r2SCAN+U+rVV10 gives Fe5(TeO3)6Cl2 in P1 a stiffness coefficient c45 of 6.7 GPa, a stiffness coefficient c46 of 2.0 GPa and a stiffness coefficient c56 of -7.1 GPa.

r2SCAN+U+rVV10 gives a Mn(OH)Cl(101) slab in Pnma, No. 62 (Cl termination above Cl and H) an E_SS − E_V (filled surface states) of 0.53 eV and a direction-averaged surface stress (tensile positive) of 0.7 N/m.

r2SCAN predicts that LaAuSi3 in P2/m, No. 10 has a C_abs/V of a small sphere in water (400–700 nm) of 12 μm²/μm³ and a C_abs/V of a small sphere in water (700–1350 nm) of 4.5 μm²/μm³.

PBEsol gives Rh7Cd in Fm-3m a mean density of states in a window of roughly ±0.2 eV centred on E_F of 1.213 states/eV per atom, a G_H of 131.5 GPa, a VRH Young's modulus of 337.1 GPa, an elastic constant C11 of 377.7 GPa, an elastic constant C12 of 197.6 GPa and an elastic constant C44 of 169.4 GPa.

PBEsol gives MnPt in Pmma (remark: not the ground state) a cell volume per atom of 15 Å³/atom. In the lab, MnPt (P4/mmm) shows a volume of 13.79 Å³/atom (diffraction).

WC predicts that Ta2MoZn in P4/mmm, No. 123 has a mean density of states in a window of roughly ±0.2 eV centred on E_F of 0.401 states/eV per atom.

r2SCAN predicts that ZrPt2Zn in Fm-3m has a mean Bader charge on zirconium atoms of 1.89 e, a mean Bader charge on platinum atoms of -1.19 e and a mean Bader charge on zinc atoms of 0.48 e.

r2SCAN with the gap of HSE06, with independent particles predicts that zinc blende GaN in F-43m, No. 216 has a k_film(365 nm) of 0.12 and a film refractive index at 365 nm of 2.49.

r2SCAN+rVV10 gives BaLa2P in R3m, No. 160 a closest La–P contact distance of 2.91 angstrom and a d_NN(Ba–Ba) of 4.21 angstrom.

r2SCAN with HSE06 band edges predicts that interstitial Mg in bridgmanite (MgSiO3) in Pnma (remark: further charges may be stable) has a ZPL energy for hole capture by the +1 charge state of 5.53 eV, a relaxation energy for hole capture in charge state +1 of 2.52 eV, an average phonon energy for hole capture in charge state +1 of 62 meV, a lower bound on the Huang–Rhys factor S for hole capture in charge state +1 of 40.6, a classical barrier ΔE_b for non-radiative hole capture in the +1 charge state of 0.90 eV and a peak emission energy E_em for hole capture at charge +1 (if radiative) of 3.01 eV.

r2SCAN+rVV10 predicts that CsNpI6 in R-3m, No. 166 has a net magnetization of 0.3 μB per atom.

r2SCAN predicts that BaGeC in Cmcm, No. 63 has a bulk elastic modulus of 52 GPa.